Simulation summary

MgHgS2 (space group Pna21) was studied in DFT (r2SCAN) (remark: without LO-TO splitting), where its highest zone-center phonon equals 353 cm-1.
C2/m MgV2O6(10-1) on P63/mmc MoSe2(0001), fit 2 was studied in r2SCAN+rVV10, where its work of separation equals 0.318 J/m², its shortest distance across equals 3.00 Å and its interface dipole equals 0.148 eV.
In the lab, Zr5Si3 (P63/mcm) shows a volume of 18.71 Å³/atom (diffraction). Within DFT (r2SCAN), Zr5Si3 (space group I4/mcm) is found to have a volume of 19.0 Å³/atom.
Within DFT (r2SCAN), Lu2Se3 (space group Fddd) is found to have a shear modulus of 33 GPa and a Young's modulus of 80 GPa.
Within r2SCAN+rVV10, C10H10MnN8O6 (space group P-1, No. 2) is found to have a magnetisation of 0.17 T.
AgHf4S8 (space group F-43m, No. 216) was studied in DFT (r2SCAN), where its permittivity at 633 nm (ε1) equals 8.3 and its permittivity at 633 nm (ε2) equals 0.65.
barium hydroxybromide (space group Pnma, No. 62) was studied in DFT (r2SCAN), where its highest polar longitudinal frequency equals 3789 cm-1.
The (110) surface of Ga7AlAs8 (space group F-43m, No. 216) (terminated by Ga3AlAs4 over Ga4As4, from the bulk band edges) was studied in hybrid DFT (HSE06), where its surface ionization energy equals 5.35 eV.
Within DFT (r2SCAN), Ti2Fe3Ge (space group P63/mmc) is found to have a states at the Fermi level of 0.38 per eV per atom.
SrRuF6 (space group P-1, No. 2) was studied in DFT (r2SCAN), where its shear modulus equals 25.7 GPa, its Young's modulus equals 66.0 GPa, its Poisson ratio equals 0.29, its density equals 4.89 g/cm³, its hydrostatic bulk modulus equals 50.8 GPa and its universal anisotropy index equals 0.46.
Within HSE06+D3, AuBr3 (space group P-1) (at 1.5 GPa) is found to have a lattice constant a of 6.260 Å, a lattice constant b of 6.277 Å, a lattice constant c of 6.614 Å, a density of 6.227 g/cm³, a mean distance to the nearest neighbour of 2.418 Å and a shortest distance from Au to its first shell of neighbours of 2.401 Å.
hexagonal La(0001) grown on Ta2Si(112) was studied in r2SCAN+rVV10, where its work of separation equals 2.89 J/m², its shortest distance across equals 2.91 Å and its contact potential equals -0.765 eV.
SnH8 (space group I-4m2, No. 119) (1 GPa) was studied in G0W0+BSE, where its binding energy of the lowest direct exciton equals 0.946 eV, its energy of the lowest bright exciton equals 7.824 eV and its refractive index at 589 nm with excitons equals 1.642.
Within DFT (r2SCAN), YSc2NiCu2Al3 (space group Amm2, No. 38) (remark: metallic, and in good metals electrons carry most of the heat) is found to have a bulk over shear modulus of 2.14, a longitudinal sound speed of 5.83 km/s, a transverse sound speed of 3.13 km/s, a mean sound speed of 3.50 km/s, a Debye temperature of 403 K and a minimum lattice thermal conductivity of 1.0 W/(m K).
Within hybrid DFT (HSE06), Cd3ZnTe3S (space group Pmm2) (-1% uniaxial strain along [001]) (remark: without LO-TO splitting) is found to have a highest zone-center phonon of 258 cm-1.
Within PET-MAD-S 1.6 (machine-learned potential), SrBeSbH (space group P3m1) (+1.5% uniaxial strain along [0001]) is found to have a lowest optical phonon at the zone centre (negative if imaginary) of 117.8 cm⁻¹.
Within DFT (r2SCAN), K3TaCl2F6 (space group P-3m1, No. 164) is found to have a volume of 20.1 Å³/atom.
Within r2SCAN+U, Ac2CuCoO6 (space group C2/m, No. 12) is found to have an effective density of valence states at 300 K of 5.3e+19 per cm³, a distance to the next valence band of its spin of 0.06 eV and a distance to the valence top of the other spin of 0.14 eV.
Conduction-band electrons in WNiP2 (space group P63/mmc, No. 194) was studied in r2SCAN + spin-orbit coupling (remark: The undoped crystal's own electrons and holes change the coefficient by 10 μV/K or more up to 10²¹ per cm³ at 300 K, up to 10²¹ at 600 K and up to 10²¹ at 900 K, and the second set's often at heavier doping and lower temperature too. Those values hang on the overlap, and on giving electrons and holes the same relaxation time. r2SCAN can close a real gap. HSE06 gives these bands no gap), where its Seebeck coefficient at 300 K (doping 1e+18 per cm³) equals -2 μV/K and its Seebeck coefficient at 300 K (doping 1e+19 per cm³) equals -2 μV/K.
Within HSE06 + spin-orbit coupling, p-type transport in C14 HfAl2 is found to have a highest power factor over relaxation time (300 K) of 14 ×10¹⁰ W/(m K² s), a highest power factor over relaxation time (600 K) of 18 ×10¹⁰ W/(m K² s) and a highest power factor over relaxation time (900 K) of 12 ×10¹⁰ W/(m K² s).
Within DFT (r2SCAN), Ca2Pd3Ga4Al (space group P-4m2, No. 115) is found to have a quadrupole coupling size (Al) of 2.30 MHz and a highest NQR line (Al) of 0.690 MHz.
Within r2SCAN+rVV10, CsPaS3 (space group Pm-3m, No. 221) is found to have an electrons per atom (filled shells, Cs 5p) of 6.0, a band centre from the valence band top (filled shells, Cs 5p) of -7.27 eV, an electrons per atom (filled shells, Pa 6d) of 2.8, an electrons per atom (filled shells, Pa 5f) of 1.7, a band centre from the valence band top (filled shells, Pa 5f) of -1.53 eV and an electrons per atom (filled shells, S 3p) of 4.5.
Within r2SCAN+rVV10, GaSiAsSe (space group P3m1) is found to have a mean on site force constant (Ga) of 163 N/m, a mean on site force constant (Si) of 206 N/m, a mean on site force constant (As) of 162 N/m and a mean on site force constant (Se) of 140 N/m.
Experimentally, MoSe2 (P63/mmc) has a band gap of 1.1 eV (indirect). Within hybrid DFT (HSE06), molybdenum diselenide (space group P-6m2, No. 187) is found to have a calculated band gap of 1.49 eV.